First-principles data

* triclinic Fe<sub>6</sub>OF<sub>11</sub> in No. 1: r2SCAN+U 3d-projected electron count per Fe site in the occupied bands 6.1, Fe 3d-band center vs. VBM (occupied states) -3.89 eV, 2p-projected electron count per O site in the occupied bands 5.2, O 2p-band center vs. VBM (occupied states) -3.26 eV, 2p-projected electron count per F site in the occupied bands 5.7, F 2p-band center vs. VBM (occupied states) -5.68 eV
* C28H22Cl4N2Pt in P-1: r2SCAN+rVV10 stiffness coefficient c<sub>11</sub> 12.9 GPa, stiffness coefficient c<sub>12</sub> 7.3 GPa, stiffness coefficient c<sub>13</sub> 8.5 GPa, stiffness coefficient c<sub>22</sub> 24.8 GPa, stiffness coefficient c<sub>23</sub> 9.0 GPa, stiffness coefficient c<sub>33</sub> 24.6 GPa
* ZnGaAlO4 in Imma, Zn vacancy: r2SCAN with HSE06 band edges unpaired-spin count for q = -1 1, unpaired-spin count for q = -2 0.00
* cubic MoRu<sub>12</sub> in No. 204: PET-OMat-S (machine-learned potential) enthalpy of formation 0.25 eV per atom
* triclinic Co<sub>2</sub>MnV<sub>3</sub>(PO<sub>4</sub>)<sub>6</sub> in No. 1: DFT-HSE06 magnitude of the largest Mn magnetic moment within atomic spheres 3.29 Bohr magnetons, magnitude of the largest Co magnetic moment within atomic spheres 2.69 Bohr magnetons, magnitude of the largest V magnetic moment within atomic spheres 1.50 Bohr magnetons
* cubic Ba<sub>2</sub>PdHfO<sub>6</sub> in No. 225, conduction-band electrons: HSE06 + spin-orbit coupling Seebeck coefficient α for a doping density of 1e+18/cm³ at 600 K -735 μV K⁻¹, Seebeck coefficient α for a doping density of 1e+19/cm³ at 600 K -537 μV K⁻¹, Seebeck coefficient α for a doping density of 1e+20/cm³ at 600 K -339 μV K⁻¹, Seebeck coefficient α for a doping density of 1e+21/cm³ at 600 K -150 μV K⁻¹
* HfRuTe in F-43m: DFT-r2SCAN 5d-projected electron count per Hf site in the occupied bands 3.0, Hf 5d-band center vs. VBM (occupied states) -2.21 eV, 4d-projected electron count per Ru site in the occupied bands 7.6, Ru 4d-band center vs. VBM (occupied states) -2.02 eV, 5s-projected electron count per Te site in the occupied bands 1.6, Te 5s-band center vs. VBM (occupied states) -12.67 eV
* theta-aluminum(III) oxide: DFT-r2SCAN stiffness coefficient c<sub>44</sub> 82.2 GPa, stiffness coefficient c<sub>55</sub> 113 GPa, stiffness coefficient c<sub>66</sub> 133 GPa, stiffness coefficient c<sub>15</sub> -30.5 GPa, stiffness coefficient c<sub>25</sub> 15.9 GPa, stiffness coefficient c<sub>35</sub> 17.2 GPa
* rhombohedral TlBiO<sub>3</sub> in No. 161: DFT-HSE06 magnetic moment per atom 0.00 μB per atom
* monoclinic Zn<sub>2</sub>(PO<sub>4</sub>)F in No. 15: DFT-r2SCAN energy separation between the two highest valence bands 0.12 eV
* trigonal TlGeAsO<sub>6</sub> in No. 149: DFT-r2SCAN energy above the hull (EAH) 0.0 meV per atom, atomisation energy per atom 4.25 eV per atom, density ρ 7.48 g/cm^3, spin-orbit-corrected formation energy per atom -1.361 eV per atom
* orthorhombic MgBePtO<sub>4</sub> in No. 62: DFT-r2SCAN modulus of elasticity in shear 90 GPa, Young's modulus 229 GPa
* CaCoSi2O6 in C2/c, at 300 K: r2SCAN+U κ<sub>ph</sub> ∥ a 6.1 W/(m·K), lattice thermal conductivity along the b axis 5.3 W/(m·K), lattice thermal conductivity along [001] 9.2 W/(m·K)
* orthorhombic YGaN<sub>2</sub> in No. 33: DFT-HSE06 theoretical smallest direct band-gap energy E<sub>g</sub>,dir 3.61 eV, theoretical E<sub>g</sub>^SOC 3.61 eV, density ρ 5.43 g/cm^3, formation energy ΔE<sub>cp</sub> relative to the most competing phases 177 meV per atom
* monoclinic Cr<sub>2</sub>RuS<sub>5</sub> in No. 15: r2SCAN+rVV10 density ρ 4.71 g/cm^3, atomisation energy per atom 4.55 eV per atom
* rhombohedral trinickel carbide: DFT-r2SCAN ħΩ_p 3.7 eV, Fermi-surface rms of the electron group velocity 0.27 ×10⁶ m/s, Fermi-level density of states g(E<sub>F</sub>) summed over spin 0.68 per eV per atom, Eliashberg coupling constant λ 0.36, λ<sub>tr</sub> 0.36, median phonon energy weighted by α_tr²F(ω)/ω 18 meV
* orthorhombic Ba<sub>2</sub>AlInO<sub>5</sub> in No. 42: SevenNet-l3i5 (machine-learned potential) highest zone-center phonon frequency of the computed cell 761.0 cm⁻¹
* CsK3Cl4 in Cmmm: DFT-HSE06 enthalpy of formation -2.07 eV per atom
* La2Co3RuSi4 in P-4m2: DFT-r2SCAN 4d-projected electron count per Ru site in the occupied bands 7.5, occupied Ru 4d band center relative to the Fermi level -2.86 eV, 3p-projected electron count per Si site in the occupied bands 2.9, occupied Si 3p band center relative to the Fermi level -3.33 eV
* LaGaOS2 in Pbcm: DFT-HSE06 theoretical smallest direct band-gap energy E<sub>g</sub>,dir 3.08 eV, theoretical E<sub>g</sub>^SOC 3.04 eV; vs lab value: band gap 3.0 eV (diffuse reflectance)
* amorphous Si:H (46 at.% H, mass density 1.704 g cm⁻³): r2SCAN+rVV10 (remark: a learned potential made the glass; this method failed its lab check; its conductivities tend to be low) harmonic (Allen-Feldman) thermal conductivity at 100 K 0.258 W/(m·K), harmonic (Allen-Feldman) thermal conductivity at 150 K 0.321 W/(m·K), harmonic (Allen-Feldman) thermal conductivity at 200 K 0.363 W/(m·K), harmonic (Allen-Feldman) thermal conductivity at 250 K 0.392 W/(m·K), harmonic (Allen-Feldman) thermal conductivity at 400 K 0.436 W/(m·K), harmonic (Allen-Feldman) thermal conductivity at 500 K 0.450 W/(m·K)
* orthorhombic Cu<sub>2</sub>CdGeTe<sub>2</sub>S<sub>2</sub> in No. 42, carriers: holes: DFT-HSE06 m<sub>h</sub>* in the lightest direction (HSE06) 0.21 mₑ, largest eigenvalue of the HSE06 hole effective mass tensor 1.99 mₑ, assured DOS mass m<sub>d</sub>* for holes from HSE06 0.51 mₑ, p-type Fermi surface complexity factor calculated with the HSE06 hybrid functional 1.2, assured p-type complexity factor at the HSE06 level 1.2, minimum vertical separation between the two highest valence bands near the VBM (HSE06) 0.22 eV
* Li4US4 in C2/m: DFT-r2SCAN energy above the hull (EAH) 26 meV per atom, atomisation energy per atom 4.23 eV per atom, density ρ 3.49 g/cm^3, spin-orbit-corrected formation energy per atom -1.609 eV per atom
* tetragonal Mg<sub>2</sub>Hf<sub>2</sub>Nb in No. 139: v2-sregTM electronic DOS in a window of about ±0.2 eV centered on the Fermi energy 0.678 states/eV per atom